{"formula": "tetragonal strontium hydride chloride (101)/cubic gallium phosphide (110)", "xc": "r²SCAN+rVV10", "separation work [J/m²]": 0.50, "minimum interfacial distance [Å]": 1.66, "potential step due to the interface dipole [eV]": -0.62}
{"formula": "Fm-3m TiN(100) on R-3 BaSnF6(11-20)", "xc": "r²SCAN+rVV10 with HSE06 band edges", "remark": "this method failed a lab check: a barrier's change between two metals on one substrate", "barrier height ΦBn [eV]": 1.01, "barrier height ΦBp [eV]": 6.74}
{"formula": "orthorhombic La3SbSe2", "sg": "#71", "xc": "r²SCAN+rVV10", "absorption cross section per unit volume of a small sphere in water from 400 to 700 nm [μm²/μm³]": 13, "absorption cross section per unit volume of a small sphere in water from 700 to 1350 nm [μm²/μm³]": 22}
{"formula": "tetragonal Au5AgPt2", "sg": "#139", "case": "-3% uniaxial strain along [110]", "xc": "HSE", "frequency of the lowest Γ-point optical mode (negative values denote imaginary frequencies) [cm^-1]": 50.64}
{"formula": "rhombohedral La2SbTe", "sg": "#166", "xc": "GGA-PBEsol", "remark": "without LO-TO splitting", "maximum zone-center phonon frequency (no LO-TO splitting) [cm^-1]": 152}
{"formula": "rhombohedral ZrLa3Tl3S8", "sg": "#166", "xc": "r²SCAN+rVV10", "⟨V_Bader⟩(Tl) [Å³]": 31.5, "⟨V_Bader⟩(La) [Å³]": 21.4, "⟨V_Bader⟩(Zr) [Å³]": 12.9, "⟨V_Bader⟩(S) [Å³]": 31.6}
{"formula": "Bi2Ti6N", "case": "(0001) slab, about 14 Å thick (on the ordered crystal's own axes)", "xc": "LDA", "work function φ [eV]": 4.16}
{"formula": "monoclinic Co3TcTh2", "sg": "#12", "xc": "r²SCAN", "calculated density [g/cm^3]": 11.79, "E_compound − E_competing phases [meV/atom]": 72, "crystal binding energy relative to isolated atoms [eV atom⁻¹]": 5.44, "D(EF) [per eV per atom]": 0.68}
{"formula": "rhombohedral Ba6SrZrB6O18", "sg": "#148", "xc": "r²SCAN", "elastic modulus c15 [GPa]": 5.4}
{"formula": "tetragonal Ag2CaP2", "sg": "#139", "xc": "r²SCAN", "mean Bader effective charge QB of Ca [e]": 1.47, "mean Bader effective charge QB of Ag [e]": 0.05, "mean Bader effective charge QB of P [e]": -0.78}
{"formula": "Eu5Cd2Sb5F", "sg": "Cmcm", "xc": "r²SCAN+rVV10", "absorption cross section per unit volume of a small sphere in water from 400 to 700 nm [μm²/μm³]": 7.2, "absorption cross section per unit volume of a small sphere in water from 700 to 1350 nm [μm²/μm³]": 4.5}
{"formula": "monoclinic WScN3", "sg": "#11", "case": "Sc_W center, in equilibrium with the phases into which the crystal would decompose", "xc": "r²SCAN with HSE06 band edges", "remark": "further charges may be stable", "formation energy (EF = Eg/2) [eV]": 3.30}
{"formula": "cubic In3RuBa", "sg": "#221", "xc": "r²SCAN", "unscreened Drude plasma frequency ħω_p [eV]": 2.61, "lowest plasmon frequency [eV]": 11.12, "solar absorptance at zero transmittance [%]": 56, "daylight transmittance of a 10 nm film [%]": 25, "average interband ε₂ between 800 and 2500 nm": 9.2}
{"formula": "tetragonal NiPtNb2", "sg": "#123", "xc": "rSCAN", "calculated band gap [eV]": 0.00}
{"formula": "orthorhombic Ni5Fe", "sg": "#65", "xc": "r²SCAN-L", "magnetization M [μB per atom]": 1.02}
{"formula": "SrZr0.25Ge0.75O3/strontium titanate heterostructure, strained to Sr0.5Pb0.5TiO3 (001)", "xc": "a dielectric-dependent hybrid with spin–orbit coupling", "valence band lineup (SrZr0.25Ge0.75O3 measured from SrTiO3) [eV]": -0.255, "calculated Eg(SrZr0.25Ge0.75O3) [eV]": 4.64, "calculated Eg(SrTiO3) [eV]": 3.44}
{"formula": "monoclinic AsSeI", "sg": "#14", "case": "at 600 K", "xc": "r²SCAN+rVV10", "median phonon MFP for thermal transport [nm]": 5.4, "median vg (heat carriers) [km/s]": 1.3, "median phonon lifetime (heat-carrying modes) [ps]": 4.0}
{"formula": "monoclinic VZr2N2", "sg": "#12", "xc": "r²SCAN", "ωp [eV]": 3.44, "root-mean-square Fermi velocity [×10⁵ m/s]": 3.89, "ρ·λ [×10⁻¹⁶ Ω m²]": 17.4, "smallest intraband plasma frequency [eV]": 2.21, "largest principal plasma frequency [eV]": 4.24, "product of resistivity and electron mean free path along the most favourable axis [×10⁻¹⁶ Ω m²]": 12.4}
{"formula": "CuAu-type GaInP2", "case": "C_P center, in the growth that favours it most", "xc": "r²SCAN with HSE06 band edges", "formation energy (EF = Eg/2) [eV]": 1.96}
{"formula": "hexagonal Nb2Sr4O9", "sg": "#176", "case": "Nb_Sr center, site 2b at 0 0 0", "xc": "HSE", "(3+/2+) charge transition level above the VBM [eV]": 3.27, "(3+/2+) charge transition level below the CBM [eV]": 2.14, "(2+/1+) charge transition level above the VBM [eV]": 3.66, "(2+/1+) charge transition level below the CBM [eV]": 1.76, "(1+/0) charge transition level above the VBM [eV]": 4.19, "donor ionization energy (1+/0) [eV]": 1.22}
{"formula": "hexagonal calcium iridate", "sg": "#182", "xc": "r²SCAN", "magnetization M [μB per atom]": 0.10, "measured": "CaIrO3 (Cmcm): saturation moment per atom = 0.008 μB (polycrystal, 5 K, SQUID magnetometry)"}
{"formula": "tetragonal Cu2Pd4Ca", "sg": "#139", "xc": "r²SCAN", "interband imaginary permittivity ε″ at 3 eV": 11, "interband imaginary permittivity ε″ at 5 eV": 5.7}
{"formula": "orthorhombic AlNi4Ca2Si3", "sg": "#21", "xc": "HSE", "density of electronic states g(E) within roughly 0.4 eV on either side of the Fermi level [states/eV per atom]": 0.468}
{"formula": "hexagonal CdKP3O9", "sg": "#188", "xc": "r²SCAN", "effective hole mass parallel to the ab plane [m0]": 8.4, "hole mass parallel to the c-axis [m0]": 2.5}
{"formula": "tetragonal VTl4Se4", "sg": "#121", "xc": "r²SCAN+rVV10", "electronic density of states at the Fermi level N(EF) [per eV per atom]": 0.25}
{"formula": "ilmenite-type zinc metagermanate", "case": "Ge_i center, in the growth that favours it most", "xc": "r²SCAN with HSE06 band edges", "remark": "further charges may be stable", "E_form at the VBM (q = +4) [eV]": -7.97, "E_form at the VBM (q = +3) [eV]": -4.63, "E_form at the VBM (q = +2) [eV]": -1.81, "E_form at the VBM (q = 0) [eV]": 6.80}
{"formula": "Ba4SbAs3", "sg": "P1", "xc": "r²SCAN", "mean nearest-neighbour (NN) separation for arsenic [Å]": 2.569}
{"formula": "La7Ni5In6Ge3", "sg": "P-6", "xc": "r²SCAN", "number of 5s electrons per indium atom in filled states": 1.1, "mean energy of the filled indium 5s states measured from the Fermi level [eV]": -5.56, "number of 5p electrons per indium atom in filled states": 2.1, "mean energy of the filled indium 5p states measured from the Fermi level [eV]": -2.21, "number of 4s electrons per germanium atom in filled states": 1.3, "mean energy of the filled germanium 4s states measured from the Fermi level [eV]": -8.43}
{"formula": "tetragonal GaMn3Cr2", "sg": "#123", "xc": "r²SCAN", "worst-axis ρ0λ [×10⁻¹⁶ Ω m²]": 28.1, "degree of spin polarization of the current [%]": 43}
{"formula": "orthorhombic AlRhHf", "sg": "#62", "xc": "r²SCAN", "interband imaginary permittivity ε″ at 0.5 eV": 36, "interband imaginary permittivity ε″ at 0.75 eV": 38, "interband imaginary permittivity ε″ at 1 eV": 42, "interband imaginary permittivity ε″ at 1.25 eV": 33, "interband imaginary permittivity ε″ at 1.5 eV": 25, "interband imaginary permittivity ε″ at 2 eV": 20}
{"formula": "tetragonal dihafnium silicide (101)/orthorhombic bismuth trifluoride (010)", "xc": "r²SCAN+rVV10", "remark": "this method failed a lab check: work of separation", "separation work [J/m²]": 2.51}
{"formula": "hexagonal Pb3Cd3B4O12", "sg": "#176", "xc": "r²SCAN", "remark": "without LO-TO splitting", "maximum zone-center phonon frequency (no LO-TO splitting) [cm^-1]": 1341}